## hexagonal HfWN₂ (P-6m2, No. 187), under uniaxial strain of +1.5% in the [1-100] direction
PET-OMat-S (machine-learned potential) results
volume: 11.2 Å³/atom

## laitakarite (Bi₄Se₃)
vdW-DF-cx results
volume: 29.8 Å³/atom
measured: volume = 30.08 Å³/atom (diffraction)

## Cs2AuF (R-3m)
a learned potential, on a structure that the potential relaxed and DFT didn't results
volume by a learned potential, on a structure that it relaxed and DFT didn't: 34.48 Å³ per atom
formation energy by a learned potential, on a structure that it relaxed and DFT didn't: -1.459 eV per atom
energy above rivals by a learned potential, on a structure that it relaxed and DFT didn't: 71 meV per atom

## tetragonal GaInN₂ (P-4m2, No. 115)
PBEsol results
remark: without LO-TO splitting
top optical phonon: 611 cm-1

## monoclinic NiRhSb₂Te₂ (Pm, No. 6)
r2SCAN results
energy of formation: -0.36 eV/atom

## HfSiC2 (P-4m2), -3% uniaxial strain along [100]
SCAN results
volume: 12.8 Å³/atom

## tetragonal YScIn₂N₄ (I-4m2, No. 119)
PBEsol results
remark: without LO-TO splitting
top optical phonon: 522 cm-1

## rock salt lead monotelluride
PBEsol results
volume: 33.3 Å³/atom
measured: volume = 33.36 Å³/atom (120 K, diffraction)

## MgBe2P2 (P-3m1)
r²SCAN with independent particles and HSE06's gap, where absorption reaches 1 per μm results
remark: by direct transitions alone, 2.51 eV above the indirect gap
photon energy at which absorption reaches 1 per μm: 3.80 eV

## BeZnS2 (P3m1)
PET-OMAD-S (machine-learned potential) results
elastic constant C44: 40.21 GPa
Poisson's ratio (Hill average): 0.271
longitudinal speed of sound in a polycrystal: 6.501 km/s
transverse speed of sound in a polycrystal: 3.646 km/s
elastic Debye temperature: 472.7 K

## HfZrCO (P4/mmm)
r2SCAN results
elastic Debye temperature: 525.4 K

## trigonal AlBN₂ (P3m1, No. 156), biaxially strained by +2.4% in the (10-10) plane
PET-OMat-S (machine-learned potential) results
volume: 8.6 Å³/atom

## cubic Mo₃TiN₄ (Pm-3m, No. 221)
PET-OMat-S (machine-learned potential) results
lowest optical phonon at the zone centre (negative if imaginary): -376.6 cm⁻¹

## tetragonal In₂GaAlSb₄ (P-42m, No. 111)
PET-OMAD-S (machine-learned potential) results
elastic constant C44: 30.33 GPa
Poisson's ratio (Hill average): 0.275
Vickers hardness (empirical estimate): 3.506 GPa
longitudinal speed of sound in a polycrystal: 3.743 km/s
transverse speed of sound in a polycrystal: 2.085 km/s
elastic Debye temperature: 218.6 K

## monoclinic RbPd₃As₂ (C2/m, No. 12)
r²SCAN+rVV10 results
volume: 20.9 Å³/atom

## monoclinic MnAs₂O₄ (P2₁, No. 4), double counting: following, kelvin: 600
PBEsol+DMFT at 600 K results
magnetic ions' share of the states at the poorer edge of the gap by DMFT, taken as 0 if there is no gap or a wide band sets it: 2 %
mean lasting moment of the Mn atoms by DMFT: 4.8 μB

## trigonal VTa₂C₃ (P-3m1, No. 164)
LDA results
remark: doubtful: it includes the strain energy of another functional's geometry
energy of formation: -0.59 eV/atom

## rhombohedral LiSc(SO₄)₂ (R3, No. 146)
r²SCAN+rVV10 results
net moment: 0.00 μB/atom

## rhombohedral BaHg₃Pb₃ (R3m, No. 160)
r2SCAN results
share of sunlight that a flat surface absorbs: 33 %
plasmonic quality −ε1/ε2 at 633 nm: 0.49
reflectance at 633 nm: 69 %
transmittance of daylight through a film 10 nm thick: 18 %
contrast of the reflectance between polarisations at 633 nm: 3 points

## monoclinic copper(II) hydroxyfluoride (P2₁/c, No. 14)
r2SCAN results
net moment: 0.00 μB/atom

## rhombohedral KYS₂ (R-3m, No. 166), P = 6 GPa
r2SCAN results
volume: 23.4 Å³/atom
measured: KYS2 (R-3m) at ambient pressure: volume = 25.54 Å³/atom (293 K, diffraction)

## rock-salt SrS (Fm-3m)
PBE results
volume: 27.8 Å³/atom
measured: volume = 27.14 Å³/atom (diffraction)

## orthorhombic ZnGa₂SiN₄ (Pmn2₁, No. 31)
r²SCAN, averaged at 300 K results
mean hole mass: 1.41 mₑ

## rhombohedral Ga₂TeSe (R3m, No. 160)
rev-vdW-DF2 results
computed band gap: 0.27 eV
measured: GaTe0.5Se0.5 (alloy, monoclinic, C2/m): band gap = 1.8 eV (nanostructure, photoluminescence)